DFT results

Calculations on Nb2CuCS2 (P3m1) with r2SCAN meta-GGA yield a lowest ω_opt(Γ) (< 0 if imaginary) of 94.33 1/cm.
With r²SCAN shifted to the HSE06 gap, we obtain for Fe2 H6 Hf1 Th1 (R-3m, #166) a refractive index for 589 nm light polarised normal to the c axis of 4.77 and a n (E ∥ c, λ = 589 nm) of 4.83.
Calculations on monoclinic Y2MoO6(110) surface (outermost layer half a plane of O, subsurface O, O, Mo, 2 O, Y, half a plane of O and Y, from the bulk band edges) with HSE06 hybrid DFT yield a surface ionisation energy of 8.83 eV.
With rVV10, we obtain for Ge1 Sb1 Te3 (R3m, #160) (-2.4% axial strain in the [1-100] direction) a mean density of states in a window of roughly ±0.2 eV centred on EF of 0.583 states/eV per atom, a strain energy Es of 1.587 meV/atom and a longitudinal stress in uniaxial tension (+) or compression (−) of -0.526 GPa.
Calculations on MoPdPt6 (P4/mmm) with r2SCAN meta-GGA yield an average Bader volume per Mo atom of 11.9 Å^3, an average Bader volume per Pd atom of 14.0 Å^3 and an average Bader volume per Pt atom of 15.9 Å^3.
Calculations on Ni2 Tb2 Zn1(013) surface (Immm, #71) (without spin polarization) with r2SCAN meta-GGA yield a WF of 3.20 eV.
Calculations on L10 PtHg with r²SCAN+D3 yield a lattice parameter a of 2.984 Å and a c-axis lattice parameter of 3.884 Å. Experiment gives it a = 2.971, c = 3.825 Å (diffraction).
With r²SCAN+U, we obtain for Ca1 Cu1 Ge2 O6 (C2/c, #15) an atomic volume of 11.9 Å³/atom. As measured, Ca1 Cu1 Ge2 O6 (P21/c) has a volume of 11.70 Å³/atom (100 K, diffraction).
Calculations on Ag4 Pd1 Sn1 (C2/m, #12) with r2SCAN meta-GGA yield a density of states at the Fermi energy including spin-orbit interaction of 0.32 per eV per atom.
Calculations on In1 La1 Ru1(10-10) surface (P-62m, #189) (t_film = 6.4 Å) with DFT (PBEsol) yield a mean density of states in a window of roughly ±0.2 eV centred on EF of 0.484 states/eV per atom.
With r2SCAN meta-GGA, we obtain for Fe5 Ni4 (I4/mmm, #139) an average Bader volume per Fe atom of 11.1 Å^3 and an average Bader volume per Ni atom of 11.6 Å^3.
Calculations on Al5 B3 (P21/m, #11) (without spin polarization) with r2SCAN meta-GGA yield an atomic volume of 13.0 Å³/atom.
With r²SCAN + spin-orbit coupling, we obtain for Co1 Ni3 Rh2 (C2/m, #12) a spin part of the magnetisation of 1.00 T.
Calculations on Cr1 Ge1 O6 Rh1 (P42nm, #102) (at T = 600 K) with r²SCAN+U yield a frequency at 50% cumulative lattice thermal conductivity of 104 1/cm and a frequency at 90% cumulative lattice thermal conductivity of 222 1/cm.
With DFT (PBEsol), we obtain for H1 In2 Se6 Ta3 (P63/mcm, #193) a crystallographic density Dx of 8.02 g/cc, a decomposition energy (negative if stable) of 37 meV/atom and a density of states at the Fermi level of 0.28 per eV per atom.
With r²SCAN+rVV10, we obtain for H4 Na2 O7 Te2 (P-1, #2) a formation energy from the elements of -1.35 eV per atom.
With HSE06 + spin-orbit coupling, we obtain for holes in BeO (P42/mnm) a maximum power factor divided by relaxation time at 300 K of 18 ×10¹⁰ W/(m K² s), a maximum power factor divided by relaxation time at 600 K of 46 ×10¹⁰ W/(m K² s) and a maximum power factor divided by relaxation time at 900 K of 73 ×10¹⁰ W/(m K² s).
With HSE06 hybrid DFT, we obtain for Mg-site Co (Co_Mg) in ordered Mg0.75Cd0.25Te (P-4m2, #115) (2f site at (0.5, 0.5, 0.25)) a transition level ε(0/-) measured from the VBM of 2.23 eV and a transition level ε(0/-) measured down from the CBM of 0.55 eV.
With r²SCAN+rVV10, we obtain for non-crystalline Zn18.9In14.3Sn8.8O58 (remark: a learned potential made the glass) a mass density ρm of 6.40 g/cc.
Calculations on N1 Ti3 Zn1 (Cmcm, #63) with r2SCAN meta-GGA yield a Drude plasma frequency of 3.22 eV, an rms electron group velocity at EF of 2.83 ×10⁵ m/s, an electrical resistivity times electron MFP of 14.3 ×10⁻¹⁶ Ω m², a minimum plasma frequency of 1.67 eV, a maximum plasma frequency of 4.49 eV and a product of bulk resistivity and mean free path (ρ0λ) along the optimal axis of 7.98 ×10⁻¹⁶ Ω m².
Calculations on SrCa3IrO6 (C2) with r2SCAN meta-GGA yield a net magnetization of 0.00 μB per atom.
With r²SCAN with HSE06 band edges, we obtain for a W5Si3 contact on InGaAs2(110) (remark: this method failed its lab check) an electron barrier height of -0.08 eV and a hole barrier height of 0.60 eV.
Calculations on Nb1 O2 (C2/m, #12) with HSE06 hybrid DFT yield a calculated E_gap of 0.33 eV. In experiments on Nb1 O2 (I41/a), the band gap is 0.88 eV.
Calculations on Ge1 S4 V2 (C2/m, #12) with r2SCAN meta-GGA (remark: With all its spins parallel, the crystal lies 2.0 meV per spin above this order in r2SCAN, which is far more than in the model. So its spins don't follow the model, and none of these values can be relied on) yield a Curie–Weiss θ of 153 K.
With r²SCAN with HSE06 band edges, we obtain for Y4Ga2O9 (P21/c) a p-type doping limit above the VBM of 1.54 eV and an n-type doping limit below the CBM of 0.92 eV.
With r²SCAN + spin-orbit coupling, we obtain for electrons in Hg2(H4TeO6)(H6TeO6)·2H2O (P-1) a Seebeck coefficient S at T = 900 K and doping concentration 1e+18 cm⁻³ of -704 μV K⁻¹, a Seebeck coefficient S at T = 900 K and doping concentration 1e+19 cm⁻³ of -505 μV K⁻¹, a Seebeck coefficient S at T = 900 K and doping concentration 1e+20 cm⁻³ of -307 μV K⁻¹ and a Seebeck coefficient S at T = 900 K and doping concentration 1e+21 cm⁻³ of -111 μV K⁻¹.
Calculations on Bi1 Br1 O2 Sr1(010) surface (Cmcm, #63) (outermost layer Br, subsurface Sr, from the bulk band edges) with r2SCAN meta-GGA yield a conduction band minimum below the vacuum level of 2.78 eV.
Calculations on Ca1 Cl1 N1 Sr1 (R3m, #160) with DFT-LDA (remark: doubtful: it includes the strain energy of another functional's geometry) yield a formation energy from the elements of -1.76 eV per atom.
With r²SCAN+rVV10, we obtain for La6MnTe2 (P-62m) a shear modulus of 21.2 GPa, a modulus of elasticity in tension of 54.4 GPa, a negative ratio of transverse to axial strain of 0.28, a crystallographic density Dx of 6.62 g/cc, a modulus of hydrostatic compression of 40.9 GPa and a universal anisotropy of 0.51.
Calculations on Al6 Nb1 V1 (P4/mmm, #123) with r2SCAN meta-GGA yield an ε1 at 633 nm of 18 and an imaginary permittivity ε″ at 633 nm of 25.
Calculations on valence-band holes in B1 Pt2 Y1 (P6222, #180) with r²SCAN + spin-orbit coupling (remark: The undoped crystal's own electrons and holes change the coefficient by 10 μV/K or more up to 10²¹ per cm³ at 300 K, up to 10²¹ at 600 K and up to 10²¹ at 900 K, and the second set's often at heavier doping and lower temperature too. Those values, of which some even have their sign reversed, hang on the overlap, and on giving electrons and holes the same relaxation time. r2SCAN can close a real gap. HSE06 gives these bands no gap) yield a Seebeck coefficient S at T = 600 K and doping concentration 1e+18 cm⁻³ of -18 μV K⁻¹, a Seebeck coefficient S at T = 600 K and doping concentration 1e+19 cm⁻³ of -18 μV K⁻¹, a Seebeck coefficient S at T = 600 K and doping concentration 1e+20 cm⁻³ of -14 μV K⁻¹ and a Seebeck coefficient S at T = 600 K and doping concentration 1e+21 cm⁻³ of 16 μV K⁻¹.
With r²SCAN+rVV10, we obtain for non-crystalline Si28.4Ba5.2Al3.7O52.6N10 (remark: a learned potential made the glass; this method failed its lab check; its conductivities tend to be low) an Allen–Feldman thermal conductivity κAF at T = 100 K of 0.376 W m-1 K-1, an Allen–Feldman thermal conductivity κAF at T = 150 K of 0.535 W m-1 K-1, an Allen–Feldman thermal conductivity κAF at T = 200 K of 0.648 W m-1 K-1, an Allen–Feldman thermal conductivity κAF at T = 250 K of 0.731 W m-1 K-1, an Allen–Feldman thermal conductivity κAF at T = 400 K of 0.879 W m-1 K-1 and an Allen–Feldman thermal conductivity κAF at T = 500 K of 0.932 W m-1 K-1.